First-principles data

| Compound | Symmetry | System | observed | Method | Result |
|---|---|---|---|---|---|
| Ba3SiO5 (tribarium silicate) | P-43m | positive charge carriers (holes) | - | HSE06 + SOC | Seebeck coefficient (1e+18 cm⁻³ doping, 900 K) 848 μV K⁻¹; Seebeck coefficient (1e+19 cm⁻³ doping, 900 K) 650 μV K⁻¹; Seebeck coefficient (1e+20 cm⁻³ doping, 900 K) 451 μV K⁻¹; Seebeck coefficient (1e+21 cm⁻³ doping, 900 K) 251 μV K⁻¹ |
| CoZnRb2Cs4O5 | Cm | - | - | HSE06 | calculated lowest direct bandgap 2.66 eV |
| NiMoN2 | P63/mmc | double counting: following, bands: r2scan, kelvin: 600 | - | r2SCAN+DMFT at 600 K | share of the density of states projected onto magnetic ions at the poorer gap edge in dynamical mean-field theory (0 if there is no gap or a wide band sets it) 33 % |
| KCrSnTe3 | P21/m | - | - | r2SCAN+rVV10 | average net Bader charge per K atom 0.78 e; average net Bader charge per Cr atom 1.05 e; average net Bader charge per Sn atom 0.57 e; average net Bader charge per Te atom -0.80 e |
| EuB4O7 (europium(II) tetraborate) | Pmn2_1 | - | - | r²SCAN | upper-bound estimate of the polarization reversal barrier E_b 454 meV atom⁻¹; upper bound on the ideal switching field 140 MV/cm; nonpolar reference energy per atom above the polar state 454 meV atom⁻¹ |
| Zr2Cu4Se3S3 | Cm | (001) biaxial strain, ε = -4.5% | - | HSE06 | calculated direct gap E_g,dir 1.012 eV |
| CaPtZn | P-62m | - | - | r²SCAN | volume 19.6 Å3/atom |
| C14H20N2NiO8S2 | P-1 | - | volume 9.72 Å³/atom (296 K, diffraction) | r2SCAN+rVV10 | volume 9.1 Å3/atom |